BiZrGe2O8 (I-4m2, no. 119) was studied in r2SCAN meta-GGA, where its incompressibility equals 176 GPa.

Within r2SCAN meta-GGA, Pd5Zn2Al (I4/mmm) is found to have an average interband ε₂ between 800 and 2500 nm of 33.

Within r2SCAN meta-GGA, Au5Ge (Cmmm, no. 65) is found to have a mean atomic volume of 17.9 Å3/atom.

Ba2NdUO6 (C2/m) was studied in r2SCAN+U, where its ΔEf equals -3.52 eV atom⁻¹.

Within r2SCAN+rVV10 with HSE06 band edges, Pm-3m AuZn(110) on P-3m1 HfS2(0001) (remark: this method failed a lab check: a barrier's change between two metals on one substrate) is found to have an n-type Schottky barrier height of 0.23 eV and a p-type Schottky barrier height of 1.61 eV.

Hf2CoNi (P4/mmm, no. 123) was studied in r2SCAN meta-GGA, where its hafnium 5d density of states at the Fermi energy per eV per hafnium atom equals 0.79, its cobalt 3d density of states at the Fermi energy per eV per cobalt atom equals 0.25 and its nickel 3d density of states at the Fermi energy per eV per nickel atom equals 0.61.

HfMoN2 (Pnma, no. 62) was studied in r2SCAN meta-GGA, where its Vzz(Hf) equals 11.5 ×10²¹ V/m², its EFG asymmetry parameter η at the Hf site equals 0.30, its magnitude of CQ(Hf) equals 937 MHz, its highest Hf NQR frequency equals 199 MHz, its Vzz(Mo) equals -3.67 ×10²¹ V/m² and its EFG asymmetry parameter η at the Mo site equals 0.86.

Within r2SCAN with HSE06 band edges, tantalum(V) oxide (Ta2O5) (Cm, no. 8) is found to have a p-type doping limit above the VBM of 1.86 eV and an n-type Fermi-level limit below the conduction band edge of 1.38 eV.

Within r2SCAN meta-GGA, Mg3B7O13F boracite (at 600 K) is found to have a cubic anharmonic force as a percentage of the harmonic force at classical thermal displacements of 15, a % of heat-carrying phonon scattering from 4ph processes of 6 and a percentage of lattice thermal conductivity from wave-like tunnelling of 17.

Y3GaO (Cmcm, no. 63) was studied in r2SCAN meta-GGA, where its modulus of rigidity equals 57.0 GPa, its elastic modulus equals 140 GPa, its Poisson ratio equals 0.23, its calculated density equals 5.55 g/cm³, its bulk modulus under hydrostatic loading equals 85.3 GPa and its AU equals 0.12.

Within PBEsol+DMFT, Os3Pd4 (C2/m, no. 12) is found to have a maximum dynamically screened moment of a d shell in the paramagnetic state of 0.033 μ_B, a largest instantaneous d-shell magnetic moment of 0.811 μ_B and a mass enhancement m*/m of 1.030.

The 237Np Mössbauer spectrum of InGa2NpI6 (R3) was studied in r2SCAN meta-GGA, where its chemical isomer shift of neptunium with respect to NpAl2 equals 28 mm/s.

SrGaS3 (P-1, no. 2) was studied in r2SCAN meta-GGA, where its 4s orbital population per Ga atom (occupied states) equals 1.0, its centre of gravity of the occupied Ga 4s states with respect to the top of the valence band equals -7.47 eV, its 4p orbital population per Ga atom (occupied states) equals 1.7, its 3p orbital population per S atom (occupied states) equals 4.8 and its centre of gravity of the occupied S 3p states with respect to the top of the valence band equals -2.19 eV.

Ba5SrZn4 (P4/mmm, no. 123) was studied in r2SCAN meta-GGA, where its Ba–Zn nearest-neighbor distance equals 3.47 Å and its closest Sr–Sr contact distance equals 4.11 Å.

Within r2SCAN meta-GGA, BiPtAlO6 (P-31c, no. 163) is found to have a Vzz(Bi) of -8.45 ×10²¹ V/m², an EFG asymmetry parameter η at the Bi site of 0.00, a magnitude of CQ(Bi) of 86.2 MHz, a highest Bi NQR frequency of 14.4 MHz, a Vzz(Al) of 0.34 ×10²¹ V/m² and an EFG asymmetry parameter η at the Al site of 0.00.

Within r2SCAN meta-GGA, SrCu2GaAl2 (Cmcm, no. 63) is found to have a CIELAB lightness L* of 81, a CIE 1976 a* coordinate of 0.00, a b* value of 0.00 and a CIELAB chroma C* of 0.00.

Within r2SCAN+U, Mg4FeO5 (P-1, no. 2) is found to have a me* (DOS) of 16 m0, an electron effective density of states (Nc) at 300 K of 1.6e+21 cm⁻³, a CB1–CB2 separation within the CBM spin channel of 0.13 eV, a hole mass of 26 m0, a m*_DOS,h of 15 m0 and a VB effective density of states at 300 K of 1.4e+21 cm⁻³.

Ti2ZrMoS8 (P2/m, no. 10) was studied in rVV10, where its total magnetic moment per atom equals 0.07 μ_B/atom.

Within r2SCAN with HSE06 band edges, Mg-site Li in chalcopyrite magnesium silicon arsenide (I-42d, no. 122) is found to have a (0/-) defect level above the top of the valence band of 0.04 eV and a (0/-) defect level below the bottom of the conduction band of 1.77 eV.

Ga2SiS (I-42d, no. 122) was studied in DFT (PBEsol), where its incompressibility equals 67 GPa.

Ti3Cu4 (I4/mmm, no. 139) (+2% biaxial strain in the (001) plane) was studied in BLYP, where its DOS within ~0.2 eV of EF equals 0.544 states/eV per atom, its spin polarization around the Fermi energy equals 2.05 % and its max. atomic spin moment ms equals 0.309 μ_B. As measured, unstrained Ti3Cu4 (I4/mmm) has an ordered moment of 0.17 μB (single crystal, for Ti, 5 K, single-crystal neutron diffraction).

Within r2SCAN+rVV10 with HSE06 band edges, cubic LiI (110) on tetragonal AlInAs2 (100) [zincblende (110)], lattice match 2 is found to have a valence band offset ΔEv (positive if lower in AlInAs2) of -1.77 eV and a conduction band offset ΔEc (positive if lower in AlInAs2) of 1.79 eV.

Within r2SCAN meta-GGA, BaMg7O8 (P-6m2, no. 187) is found to have a ΔEf of -2.51 eV atom⁻¹.

dibarium trisilicate (Ba2Si3O8) (P2_1, no. 4) (+1.5% biaxial strain in the (001) plane) was studied in PET-OMAD-S (machine-learned potential), where its mean atomic volume equals 15.9 Å3/atom. Measurements on unstrained Ba2Si3O8 (P21) find a volume of 15.67 Å³/atom (diffraction).